Calculated properties

ScAl2B2N5 (#44), cell parameters taken from GaAl2B2N5; HSE06+BSE; binding energy of the first direct exciton: 0.358 eV; 589 nm refractive index with excitonic contributions included: 2.363
CaLaFe2O6 (#31); r2SCAN; V/N: 11.4 Å^3/atom; vs experiment: CaLaFe2O6 (P-1): volume = 12.11 Å³/atom (diffraction)
LaYMo2C3 (#8); r2SCAN; R at λ = 450 nm: 41 %; R at λ = 550 nm: 42 %; R at λ = 633 nm: 42 %; R at λ = 650 nm: 43 %
europium oxybromide (EuOBr) (#129), recoil-free γ-ray resonance absorption by europium-151; r2SCAN+rVV10; Eu isomer shift relative to EuF3: 0.9 mm/s
Fe2TcI8 (#12); r2SCAN+U+rVV10; first-neighbor distance r(Fe–I): 2.55 angstrom; first-neighbor distance r(Tc–I): 2.74 angstrom
Ga3AlAs4 (I-42m); HSE06; calculated bandgap energy: 1.70 eV; vs experiment: Ga0.75Al0.25As (alloy, F-43m): band gap = 1.81 eV (film, 300 K, direct, reflectivity)
V4CrRu (#65); r2SCAN; Ru quadrupolar coupling constant C_Q (absolute value): 12.8 MHz; highest Ru NQR frequency: 3.38 MHz
zinc selenide (110) (F-43m) with a scandium fluoride (110) (Pm-3m) overlayer; r2SCAN+rVV10; ideal work of separation: 0.82 J/m^2; shortest distance across the interface: 2.03 angstrom; interface dipole: 1.37 eV
BiNiIn2O6 (R3); r2SCAN+U (remark: without LO-TO splitting); highest-frequency Γ mode without LO–TO splitting: 582 cm-1
amorphous Si0.74B0.16Mg0.1O0.626N0.796; r2SCAN+rVV10 (remark: a learned potential made the glass); density ρ: 2.630 g/cm^3; elastic modulus (E): 145.767 GPa; mean cationic coordination number ⟨CN⟩: 3.902; average bond length: 1.716 angstrom; formation energy: -1.778 eV per atom
LaIBrF (#160); r2SCAN+rVV10; splitting of the top two valence bands: 0.00 eV
Fe5Ni5Ir2 (#12); r2SCAN; DOS at E_F with SOC: 0.68 per eV per atom; cohesive energy per atom with spin-orbit coupling (SOC): 4.96 eV per atom
anti-K2NiF4-type Ca4As2O; r2SCAN; gravimetric heat capacity at constant volume (298 K): 0.492 J/(g K)
Sn2GeSi (C2); MS0; calculated minimum direct energy gap: 0.333 eV
scandium monogermanide/germanium(111) interface; r2SCAN with HSE06 band edges; n-type Schottky barrier: 0.54 eV; p-type Schottky barrier: 0.11 eV
SrCl2·2H2O (#15); r2SCAN+rVV10; single-crystal elastic constant C11: 35.8 GPa; single-crystal elastic constant C12: 22.8 GPa; single-crystal elastic constant C13: 29.7 GPa; single-crystal elastic constant C22: 60.1 GPa; single-crystal elastic constant C23: 31.0 GPa; single-crystal elastic constant C33: 70.2 GPa